Computed values

| crystal | symmetry | case | experimental value | functional | result |
|---|---|---|---|---|---|
| CaZn2Sb2 | P-3m1 | under biaxial strain of -1% in the (0001) plane | unstrained CaZn2Sb2 (trigonal CaAl2Si2 type, P-3m1): a = 4.434, c = 7.449 Å (173 K, single crystal x-ray diffraction) | DFT (r2SCAN) | unit cell dimension a 4.396 Å; lattice constant c 7.509 Å; density 5.474 g/cc; mean nearest-neighbour (NN) spacing 2.777 Å; d_min(Zn–first shell) 2.672 Å; maximum first-shell Zn–neighbour separation r_max 2.787 Å |
| ordered AlP0.5Sb0.5 | P-4m2 | under 1 GPa pressure | - | DFT (PBEsol) | unit cell dimension a 4.087 Å; lattice constant c 5.795 Å; density 3.545 g/cc; mean nearest-neighbour (NN) spacing 2.460 Å; d_min(Al–first shell) 2.412 Å; maximum first-shell Al–neighbour separation r_max 2.606 Å |